Computed values

[DFT-r2SCAN] Ba2O6SnTi in No. 123, +0.75% uniaxial strain along [001]: avg. transverse strain εT = -0.188 %
[DFT-r2SCAN] Ba3Sr3Pd4 in Amm2: Ba 5p orbital occupancy per atom = 6.0, centre of gravity of the occupied Ba 5p states with respect to the Fermi energy = -13.92 eV, Pd 4d orbital occupancy per atom = 9.7, centre of gravity of the occupied Pd 4d states with respect to the Fermi energy = -2.47 eV
[DFT-PBEsol] BBiS4Sr in No. 12, +1.2% biaxial strain in the (100) plane: E_strain = 1.651 meV per atom, mean in-plane stress σ∥ (positive = tensile) = 0.955 GPa
[r²SCAN with HSE06's shift] Ga–In–Sn–O glass (20.4 at.% Ga, 15.3 at.% In, 3.5 at.% Sn and 60.7 at.% O) (remark: a learned potential made the glass): real part of the refractive index at 633 nm = 1.999
[optB88-vdW] CHf2N3Zr2 in No. 156: volume = 12.1 Å³/atom
[r²SCAN with spin–orbit coupling] terlinguaite (ClHg2O), hole carriers: absolute Seebeck coefficient S(T = 600 K) at doping level N = 1e+18 cm⁻³ = 714 uV/K, absolute Seebeck coefficient S(T = 600 K) at doping level N = 1e+19 cm⁻³ = 516 uV/K, absolute Seebeck coefficient S(T = 600 K) at doping level N = 1e+20 cm⁻³ = 319 uV/K, absolute Seebeck coefficient S(T = 600 K) at doping level N = 1e+21 cm⁻³ = 134 uV/K
[r²SCAN+rVV10] FeNbTe3 in No. 11: distance between the nearest iron and tellurium atoms = 2.55 Å, distance between the nearest niobium and tellurium atoms = 2.77 Å
[r²SCAN+U+rVV10] Mn(SO4)2 in P-3: elastic shear modulus = 37 GPa, Young's modulus = 83 GPa
[DFT-r2SCAN] MgCu4Bi in F-43m: interband imaginary permittivity ε″ at 3 eV = 16, interband imaginary permittivity ε″ at 5 eV = 6.5
[MACE-MPA-0 (machine-learned potential)] InNiSc2 in No. 123: compression modulus = 80 GPa
[r²SCAN+rVV10] MgMnTa2Se6 in P1: volume = 21.9 Å³/atom
[DFT-r2SCAN] AlLa5Sn2 in No. 140: Vzz(Sn) = 12.9 ×10²¹ V/m², asymmetry parameter η of the Sn EFG tensor = 0.67
[PET-OMat-S (machine-learned potential)] AuInNiPd3 in No. 187: compression modulus = 143 GPa
[DFT-r2SCAN] Ag2In7La3 in No. 166: energy width ΔE of the hyperbolic window = 0.00 eV, ⟨ε2^inter⟩ (800–2500 nm) = 40
[DFT-HSE06] Cm2CBr2 in No. 164: calculated bandgap = 0.31 eV
[DFT-HSE06] BBaO5P in No. 152, (11-20) surface, terminated by 2 O over BaP, 2 O and 2 B, from the bulk band edges: valence band maximum below the vacuum level = 7.86 eV
[DFT-r2SCAN] Co2Ni9 in No. 63: total magnetic moment per atom = 0.94 μ_B/atom
[DFT-r2SCAN] In7Mg3Ni2 in No. 65: reflectance at 450 nm = 71 %, reflectance at 550 nm = 71 %, reflectance at 633 nm = 73 %, reflectance at 650 nm = 73 %
[DFT-r2SCAN] Nb5Ti in No. 65: product of resistivity and electron mean free path along the least favourable axis = 7.42 ×10⁻¹⁶ Ω m²
[r²SCAN with HSE06 band edges] O10Sc2Se3 in No. 14, F at the O position, site 4e at 0.23 0.53 0.48, in equilibrium with the phases into which the crystal would decompose: E_form (EF at midgap) = 1.69 eV
[DFT-r2SCAN] NaPb in No. 142: me* in the ab plane = 0.25 mₑ, electron m* (∥ c) = 0.29 mₑ
[DFT-HSE06] Al2O7Sm2Sr in No. 139, electrons in the conduction band: absolute Seebeck coefficient S(T = 900 K) at doping level N = 1e+18 cm⁻³ = -569 uV/K, absolute Seebeck coefficient S(T = 900 K) at doping level N = 1e+19 cm⁻³ = -372 uV/K, absolute Seebeck coefficient S(T = 900 K) at doping level N = 1e+20 cm⁻³ = -186 uV/K, absolute Seebeck coefficient S(T = 900 K) at doping level N = 1e+21 cm⁻³ = -54 uV/K
[DFT-r2SCAN] Ir2MgSi in No. 63: compression modulus = 198 GPa
[DFT-r2SCAN] LaO4Y in No. 8 (remark: signs depend on the cell's orientation): electronic contribution to the electro-optic coefficient r13 = 0.66 pm/V, electronic contribution to the electro-optic coefficient r53 = -0.58 pm/V, electronic contribution to the electro-optic coefficient r21 = -0.11 pm/V, electronic contribution to the electro-optic coefficient r62 = -0.11 pm/V, electronic contribution to the electro-optic coefficient r31 = -0.59 pm/V, electronic contribution to the electro-optic coefficient r42 = -0.20 pm/V
[DFT-r2SCAN] CsH4N2O2P in No. 96: heat of formation = -1.16 eV/atom
[r²SCAN+rVV10] In–Mg–Zn–Ga–O glass (15.3 at.% In, 13.5 at.% Mg, 11.2 at.% Zn, 4.9 at.% Ga and 55.1 at.% O) (remark: a learned potential made the glass): mean Born charge of Ga = 2.82 e, mean Born charge of In = 3.11 e, mean Born charge of Mg = 2.03 e, mean Born charge of O = -2.03 e, mean Born charge of Zn = 2.06 e
[DFT-HSE06] M'-type O4TaYb, (001) surface, terminated by half a plane of O over O, YbTa, O and 2 O, from the bulk band edges: surface electron affinity = 4.21 eV
[r²SCAN with HSE06 band edges] K2(OH)Br in P21/m, interstitial K: donor level (+/0) above Ev = 4.99 eV, donor level (+/0) below Ec = 0.18 eV
[r²SCAN+rVV10] LaInO3(100) [Pnma]/SiS2(010) [Ibam] interface: W_sep = 0.32 J/m², shortest nearest-neighbour distance across the interface = 2.93 Å, interface dipole = 0.29 eV
[a Pourbaix diagram (r²SCAN, with tabulated energies of ions and oxides)] AlCuSe4Sn in No. 82, pH: 7: Gibbs free energy relative to the stable Pourbaix phases at 1.23 V and pH 7 = 3.42 eV/atom, mole fraction of constituent elements other than O and H leached or evolved as gas at 1.23 V, pH 7 = 57 %, volume of oxygen-bearing solid decomposition products relative to the original volume at 1.23 V and pH 7 = 0.6
[DFT-HSE06] Y2O3 glass, Mo at the Y position, mean over sites (remark: this method failed its lab check; a learned potential made the glass): effective Hubbard correlation energy U of the defect in the +2 charge state = 0.71 eV, effective Hubbard correlation energy U of the defect in the +1 charge state = 0.49 eV, effective Hubbard correlation energy U of the defect in the 0 charge state = 1.09 eV
[DFT-r2SCAN] Ag2BeS4Sn in No. 121: compression modulus = 66 GPa